DFT results

* CuCs2Cl7 [I4/mmm, no. 139]: r2SCAN+rVV10 cell volume per atom 28.4 Å³ per atom
* YSbO2S [P2_1/m, no. 11]: PBE cell volume per atom 20.3 Å³ per atom
* Au2Li3K [P4/nmm, no. 129]: r2SCAN cell volume per atom 26.3 Å³ per atom
* MnKAs [P4/nmm, no. 129]: PBE cell volume per atom 24.7 Å³ per atom
* Sn2InK [C222_1, no. 20]: r2SCAN cell volume per atom 32.3 Å³ per atom
* ZnCo3 [P6_3/mmc, no. 194]: PBE cell volume per atom 11.5 Å³ per atom
* TaCo2B [P21/c]: r2SCAN cell volume per atom 10.7 Å³ per atom
* RuMg2LaO6 [C2/m, no. 12]: r2SCAN+rVV10 cell volume per atom 13.2 Å³ per atom
* stephanite (Ag5SbS4): r2SCAN cell volume per atom 21.2 Å³ per atom [measured: volume = 21.06 Å³/atom (diffraction)]
* Ir2Pb3Te3 [R-3, no. 148]: r2SCAN+rVV10 cell volume per atom 27.4 Å³ per atom
* VCrO2 [P2/c, no. 13]: r2SCAN+U cell volume per atom 11.9 Å³ per atom
* Ir3SeBr7 [P3m1, no. 156]: r2SCAN+rVV10 cell volume per atom 25.1 Å³ per atom
* 15R-ZnS [R3m]: r2SCAN cell volume per atom 19.6 Å³ per atom [measured: volume = 19.85 Å³/atom (15-layer polytype, diffraction)]
* Co2Ca3O6 [Fdd2, no. 43], no spin: r2SCAN+U cell volume per atom 11.6 Å³ per atom
* RbCsSe [R-3m, no. 166]: r2SCAN+rVV10 cell volume per atom 45.4 Å³ per atom
* Ba2FeNbO6 [Cmmm]: r2SCAN+U cell volume per atom 13.5 Å³ per atom